We ran r2SCAN meta-GGA on Al8Mo3 in C2/m, no. 12 and found that its shear modulus is 116 GPa, its Young's modulus is 278 GPa, its Poisson ratio is 0.20, its density is 5.10 g/cm³, its hydrostatic bulk modulus is 153 GPa and its universal anisotropy index is 0.28. As measured, Al8Mo3 (C2/m) has a density of 5.049 g/cm³ (monoclinic, phase stable above 1403 K, X-ray).
When CuAgAl2Se2Te2 in P1 is calculated with PET-OMat-S (machine-learned potential), the formation energy is -0.47 eV per atom.
When Br3Cd in C2, no. 5 is calculated with GAM, the formation energy is -0.76 eV per atom.
We ran r2SCAN, for the best-conducting or the mean polarisation on Ta5W2 in I4/mmm, no. 139 (remark: above a zero of ε1 at 1.83 eV that is too damped to count) and found that its energy of the lowest plasmon for the best-conducting or the mean polarisation is 23.22 eV.
We ran r2SCAN meta-GGA on AlAu4Ge3Sr2 in P-4m2, no. 115 and found that its quadrupole coupling size (Al) is 6.27 MHz and its highest NQR line (Al) is 1.88 MHz.
We ran spline MEAM (force field) on Si in Ia-3 (at 1.5 GPa) and found that its volume is 17.1 Å³ per atom. Measurements on Si (Ia-3) at ambient pressure find a volume of 18.26 Å³/atom (diffraction).
We ran HSE06 + spin-orbit coupling on the junction between ZnMgSe (81.25% Zn) and ZnSeTe (18.75% Te), strained to GaAs (001) and found that its electron barrier from the first layer into the second is 0.038 eV, its hole barrier from the first layer into the second is -0.522 eV, its calculated first layer's gap is 2.490 eV and its calculated second layer's gap is 2.006 eV.
When a N vacancy defect (VN) in chalcopyrite AlGaN2 is calculated with r2SCAN with HSE06 band edges, the unpaired electrons (charge +3) is 0.00, the unpaired electrons (charge +2) is 1, the unpaired electrons (charge +1) is 0.00, the unpaired electrons (charge 0) is 1 and the unpaired electrons (charge -1) is 0.00.